Formula  Space group  System  Theory  Remark  Calculated electronic band gap [eV]  experiment
YCuTe2  P2/m  -  DFT-HSE06  -  0.9  YCuTe2 (low-temperature trigonal, P-3m1): band gap = 0.6 eV (ceramic)
AgZnAlS3  Cm  in the unit cell of AgZnGaS3  sX-LDA  -  2.1  -
SrPbN2  I-42d  -  DFT-r2SCAN  -  0.6  -
BaIn6Br8  P-3  -  r2SCAN+rVV10  -  2.1  -
TlMoBr5  P-1  -  DFT-HSE06  -  0.9  -
Eu2FeH6  Fm-3m  +1% biaxial strain in the (001) plane, other dimensions held  DFT-r2SCAN  doubtful: the gap is so narrow that the bands may be crossed or inverted  0.1  -
Sr5Ca3Mn7FeO24  Cm  -  DFT-HSE06  -  0.0  -
Mg2CdZnSe4  Cm  under biaxial strain of -1.6% in the (001) plane  DFT (LDA)  -  1.3  -
K8Sr2W4ReO20(AsO4)  P1  start: r²SCAN  GW (G₀W₀@r2SCAN)  -  5.8  -
C8H21NO4Te  P-1  -  r2SCAN+D3(BJ)  -  3.4  -
Ga2Al4O9  P-3c1  -  G0W0 with spin-orbit coupling  -  7.8  -
ScAl2Si2  P-3m1  (10-11) surface, 9.3 Å film  rev-vdW-DF2  -  0.0  -
K3UF7  I41/a  -  DFT-HSE06  -  3.8  -
InTaxNb1−xO4 (x = 0.35)  P2/c  random solid solution  DFT-HSE06  -  4.9  -
HgSiF6  R-3  on the lattice of HgGeF6  vdW-DF2  -  2.6  -
Bi2WO6  P212121  -  DFT-HSE06  -  3.7  -
Ca3GeSe3S  R3m  -  G0W0 with spin-orbit coupling  -  2.6  -
RbNa2Bi (110)  Fm-3m  16.9-Å-thick slab  DFT-PBEsol  -  0.0  -
ordered ZnS0.5Se0.5  I-42d  -  GW (G₀W₀@HSE06)  -  3.3  -
cubic PdSe2  -  under an applied pressure of 6 GPa  DFT-HSE06  -  0.0  PdSe2 (distorted pyrite-type orthorhombic, Pbca) at ambient pressure: band gap = 0.4 eV
BaSr3Mn4O12  P-3m1  -  r2SCAN+U  -  2.3  -
CaIr2Ge2  I4/mmm  -  DFT-r2SCAN  -  0.0  -
ScBiH2ClI3  P3m1  -  HSE06+D3  -  1.2  -
CaCdAsF  P4/nmm  -  DFT-HSE06  -  1.6  -
CsMg4PAs2  P4/mmm  under biaxial strain of -2% in the (100) plane  DD-PBE0  -  2.0  -
wurtzstannite Cu2CdGeS4  -  under biaxial strain of -1% in the (010) plane  DFT-HSE06  -  1.8  unstrained Cu2CdGeS4 (orthorhombic, Pmn21): band gap = 2.05 eV
KAgC2N2  R-3m  -  DD-RSH-CAM  -  7.2  -
LiBa2UTe5  Cmc21  -  DFT-HSE06  -  0.4  -
BaTi2As2O  P4/mmm  -  HISS  -  0.0  -
γ-Y2Si2O7  P21/c  -  DFT-HSE06  -  6.7  -
rock-salt LiBr  -  structure relaxed at the r²SCAN level  DD-RSH-CAM with spin-orbit coupling  -  7.6  band gap = 7.6 eV (NaCl structure)
Ca4Pd3  R-3m  -  DFT-r2SCAN  -  0.0  -